First-principles data

crystal & space group & system & functional & remark & result & lab value \\
\hline
PdRh₃ & P4/mmm & - & PET-OMat-S (machine-learned potential) & - & average volume per atom 14.3 Å^3/atom & - \\
L-Mg₂NF & - & O substitutional on F & r2SCAN with HSE06 band edges & further charges may be stable & E_ZPL (electron capture, initial charge 0) 2.56 eV; lattice relaxation energy for electron capture by the 0 charge state 0.99 eV; average phonon energy ⟨ħω⟩ for electron trapping at a defect of charge 0 58 meV; S (Huang–Rhys, lower bound) for e⁻ capture at q = 0 17.0; classical electron capture barrier for charge state 0 0.63 eV; vertical emission energy for radiative electron capture by the 0 state 1.57 eV & - \\
LaGaSe₂ & P2₁/m & - & HSE12 & - & theoretical energy gap 2.10 eV & - \\
C₁₃H₁₉ClO₃ & P2₁ & - & hybrid DFT (HSE06) & - & theoretical energy gap 4.89 eV & - \\
Y₄Al₄O₁₁ & Pm & - & DFT (r2SCAN) & - & bulk modulus B 189 GPa & - \\
Ta₂Ni/diamond(001) contact & - & - & r2SCAN with HSE06 band edges & this method failed its lab check & n-type barrier height 4.07 eV; p-type barrier height 1.23 eV & - \\
Cs₃As (tricesium arsenide) & P6₃cm & - & r2SCANh & - & theoretical energy gap 0.68 eV & - \\
chalcopyrite CuAlS2 & I-42d & Ti substituting for Cu, 1 in 8 & HLE16 & - & total spin moment m_s of the cell 3 μ_B; largest atomic spin magnetic moment 2.148 μ_B & - \\
Ca2TaVO6 & P-1 & - & r2SCAN+U & - & C44 106 GPa; C55 92.4 GPa; C66 106 GPa; C14 -1.7 GPa; C15 -0.5 GPa; C16 4.3 GPa & - \\
SrLa₃BiSi₃O₁₃ & P2₁ & temperature: 300 & Boltzmann equation in PET-MAD, on a structure that the potential relaxed and DFT didn't & - & relative coherence contribution to the lattice thermal conductivity at 300 K (BTE, machine-learned potential) 60.04 %; four-phonon scattering fraction for heat-carrying phonons at 300 K (BTE, MLIP) 17.9 %; κ-weighted median phonon MFP (MLIP, BTE, 300 K) 2.2 nm; κ_L along a at 300 K (MLIP, BTE) 0.84 W m⁻¹ K⁻¹; bb component of the lattice thermal conductivity tensor at 300 K (BTE with MLIP force constants) 0.94 W m⁻¹ K⁻¹; c-axis phonon thermal conductivity κ_ph at T = 300 K (Boltzmann transport equation, MLFF) 0.86 W m⁻¹ K⁻¹ & - \\
La₂Rh₄Sn₃ & Cmce & - & DFT (r2SCAN) & - & real part of the relative permittivity at 633 nm 2.4; imaginary part of the dielectric constant at a wavelength of 633 nm 20 & - \\
Hf₃SiO₈ & I-42m & N substitutional on O, site 8i at 0.2 0.2 0.42 & r2SCAN with HSE06 band edges & - & no. of unpaired e⁻ (charge +3) 0.00; no. of unpaired e⁻ (charge +2) 1; no. of unpaired e⁻ (charge +1) 0.00; no. of unpaired e⁻ (charge 0) 1; no. of unpaired e⁻ (charge -1) 0.00 & - \\
Ba3CaMo2O9 & C2 & at 300 K & r2SCAN+U & - & median mean free path Λ of thermal energy carriers 16 nm; median speed of heat-carrying phonons 2.6 km s⁻¹; median relaxation time τ of the heat carriers 6.0 ps & - \\
B2 barium monotelluride & - & at 300 K & r2SCAN+rVV10 & - & frequency below which phonons contribute 50% of κ_L 46 cm-1; frequency below which phonons contribute 90% of κ_L 80 cm-1 & - \\
Hf₂GaN & R-3m & - & DFT (r2SCAN) & - & small-sphere absorption in water over the 400–700 nm range 13 μm²/μm³; small-sphere absorption in water over the 700–1350 nm range 4.7 μm²/μm³ & - \\
YHfZr₂P₄ & P2/m & - & DFT (r2SCAN) & - & product of resistivity and electron mean free path along the least favourable axis 15.0 ×10⁻¹⁶ Ω m² & - \\
MgLa₂SnO₆ & R-3 & - & WC & doubtful & hole eff. mass (directional harmonic avg.) 1.849 m_e & - \\
Ta2CAs & P63/mmc & - & DFT (r2SCAN) & - & interband ε_2 at 3 eV 13; interband ε_2 at 5 eV 13 & - \\
Rb₃SbTe₄ & R3c & - & G0W0 with spin-orbit coupling & - & theoretical energy gap 1.78 eV & - \\
YGaSn & P3m1 & - & DFT (r2SCAN) & - & mean Bader charge on yttrium atoms 1.59 e; mean Bader charge on gallium atoms -0.70 e; mean Bader charge on tin atoms -0.89 e & - \\
BC8 elemental silicon & - & +1% biaxial strain in the (111) plane & DFT-PBEsol & - & average volume per atom 18.2 Å^3/atom & unstrained Si (Ia-3): volume 18.26 Å³/atom (diffraction) \\
WP₄O₁₃ & P-1 & - & r2SCAN+rVV10 & - & C11 157 GPa; C12 42.2 GPa; C13 8.4 GPa; C22 99.5 GPa; C23 -1.2 GPa; C33 36.7 GPa & - \\
CeRu4Sb12 & Im-3 & - & RPBE & - & spin magnetic moment of Ce 0.77 μ_B & - \\
SnS₂ (stannic sulfide) & R-3m & N substitutional on S, site 6c at 0 0 0.14 & r2SCAN+rVV10 with HSE06 band edges & - & zero-phonon energy for hole capture at a centre of charge -1 1.34 eV; Franck–Condon relaxation energy on hole trapping by the -1 charge state 0.57 eV; average phonon energy for hole capture in charge state -1 27 meV; Huang–Rhys factor (lower bound) for hole capture in the -1 charge state 21.5; ΔE_b (classical, nonradiative hole capture, q = -1) 0.26 eV; vertical emission energy for radiative hole capture by the -1 state 0.77 eV & - \\